## BaCu2Ge2 [I4/mmm]
DFT-r2SCAN results
volume: 20.1 Å³ per atom

## zinc-blende BP [F-43m]
DFT-PBEsol results
volume: 11.6 Å³ per atom
measured: volume = 11.77 Å³/atom (diffraction)

## Hf2SnH [I4/mcm]
DFT-PBEsol results
volume: 16.5 Å³ per atom

## niobium nitride (NbN) [I4_1md]
DFT-PBEsol results
volume: 10.7 Å³ per atom
measured: NbN (Fm-3m): volume = 10.47 Å³/atom (diffraction)

## Zr6ReSb2 [P-62m]
DFT-PBEsol results
volume: 21.2 Å³ per atom

## Li5FeN2 [Immm]
DFT-r2SCAN results
volume: 11.0 Å³ per atom

## Rb2Pb2O3 [R-3m]
DFT-HSE06 results
volume: 25.0 Å³ per atom

## TaNbCN [P3m1], 1 + 1 superlattice
PET-MAD-S 1.6 (machine-learned potential) results
volume: 11.2 Å³ per atom